Simulation summary

C$_4$H$_{18}$CaCl$_2$O$_8$ (No. 15) | r²SCAN+rVV10 | calculated minimum vertical gap between the valence and conduction bands: 5.81 eV
BaCrAsO$_6$ (No. 149), T = 300 K | r²SCAN+U | lattice heat conductivity: 4.9 W m⁻¹ K⁻¹ | isotopically pure lattice thermal conductivity: 4.9 W m⁻¹ K⁻¹ | lattice thermal conductivity at a grain size of 100 nm: 3.7 W m⁻¹ K⁻¹ | phonon thermal diffusivity D$_{ph}$: 2.2 mm²/s | heat capacity at constant volume (C$_v$): 2.23 MJ/(m³ K) | heat-capacity-weighted anharmonic linewidth (% of frequency): 2.4
Ta$_3$W$_{13}$ (No. 38) | PET-MAD-S 1.6 (machine-learned potential) | mean atomic volume: 16 Å³ per atom
TbAl$_4$ (No. 74), (100) face, top layer TbAl$_4$, then TbAl$_4$ | r2SCAN | surface energy per unit area: 1.2 J m-2
Zr$_8$N$_5$ (No. 115) | r2SCAN | phonon energy ħω below which 50% of the resistivity ρ(77 K) arises: 18 meV
SnWO$_4$ (tin(II) tungstate) (No. 40) | r²SCANh | high-frequency dielectric constant: 6.09 | lowest zone-center optical phonon frequency: 46 1/cm | highest Γ-point phonon frequency including LO–TO splitting: 946 1/cm
Co$_3$Mn$_3$S$_8$ (No. 166) | r2SCAN | density of states at the Fermi energy: 0.30 per eV per atom
Zn3CdSSeTe2 (Cm, no. 8) | MACE-MPA-0 (machine-learned potential) | v$_t$ (polycrystal): 1.968 km s⁻¹ | Debye temperature from elastic wave velocities: 217.9 K
Ba$_3$HfSnPbO$_9$ (No. 156), in the Ba$_3$HfTiSnO$_9$ lattice | PBE0+SOC | calculated lowest direct bandgap: 4.536 eV
La2Pt3AuGa4 (P-4m2) | r2SCAN | reflectance (λ = 450 nm): 50 % | reflectance (λ = 550 nm): 52 % | reflectance (λ = 633 nm): 62 % | reflectance (λ = 650 nm): 64 %
C$_{14}$H$_{12}$N$_4$O$_2$S (No. 2) | r²SCAN+rVV10 | calculated minimum vertical gap between the valence and conduction bands: 2.74 eV
NaCdAs (No. 62), indium substitutional on cadmium ($\mathrm{In_{Cd}}$) | r²SCAN with HSE06 band edges | (0/+) defect level above the top of the valence band: 0.23 eV | (0/+) defect level below the bottom of the conduction band: 0.00 eV
Ti$_5$CS$_4$ (No. 166) | r2SCAN | ΔE$_f$: -1.5 eV/atom
β-W-type Nb$_3$In, +0.5% (110) biaxial strain | PET-OMAD-S (machine-learned potential) | ΔE vs. the undeformed cell: 0.338 meV per atom | mean in-plane stress (negative in compression): 0.562 GPa
M'-type yttrium orthotantalate, tantalum antisite on the yttrium site ($\mathrm{Ta_{Y}}$), at the defect's most favorable μ limit | r²SCAN with HSE06 band edges | ΔH$_f$ (E$_F$ = E$_{VBM}$ + E$_g$/2): -1.08 eV
wurtzite zinc telluride | PBEsol | mean atomic volume: 28 Å³ per atom; vs experiment: volume = 27.59 Å³/atom (diffraction)